First-principles data

Within MS2, In6ZrMg in P4/mmm is found to have a calculated bandgap of 0.0 eV.
hexagonal YCu5 (0001) deposited on cubic CdS (111)A was studied in r2SCAN+rVV10 (remark: this method failed a lab check: work of separation), where its W_sep equals 1.89 J/m².
Within r2SCAN, BiCu2La5 in I4/mcm is found to have a magnetisation μ0M of 0.022 T and a P(EF) of 11 %.
Positive charge carriers (holes) in Ruddlesden-Popper Ti2Ca3O7 was studied in HSE06 with spin–orbit coupling (remark: The holes are so heavy that they may hop rather than move in bands, which the calculation assumes), where its 300 K Seebeck coefficient when doped to 1e+18 carriers per cubic centimeter equals 796 uV/K, its 300 K Seebeck coefficient when doped to 1e+19 carriers per cubic centimeter equals 598 uV/K, its 300 K Seebeck coefficient when doped to 1e+20 carriers per cubic centimeter equals 400 uV/K and its 300 K Seebeck coefficient when doped to 1e+21 carriers per cubic centimeter equals 203 uV/K.
Within r2SCAN0, zinc aluminate spinel in Fd-3m (remark: without LO-TO splitting) is found to have a maximum zone-center phonon frequency (no LO-TO splitting) of 811 cm-1. Experimentally, it has a highest zone-centre phonon of 758 cm⁻¹ (single crystal, Raman).
UFr2Cl6 in P-3m1 was studied in r2SCAN+U, where its magnetic moment per atom equals 0.2 μB per atom.
Within r2SCAN, the (100) surface of ZrZn in Pm-3m (ending in Zr over Zn) is found to have a work function φ of 4.0 eV.
ordered Mg0.5Hg0.5Te in R3m was studied in r2SCAN+rVV10 and r2SCAN, where its maximum longitudinal piezoelectric modulus e equals 0.20 C/m², its max. longitudinal piezo coefficient d equals 5.5 pC/N, its largest shear piezoelectric modulus d equals 8.6 pC/N, its absolute value of the hydrostatic piezoelectric modulus dh equals 0.5 pC/N, its maximum longitudinal piezoelectric voltage coefficient g33* equals 53.3 mV m/N and its maximum piezoelectric coupling k² for the thickness mode equals 0.7 %.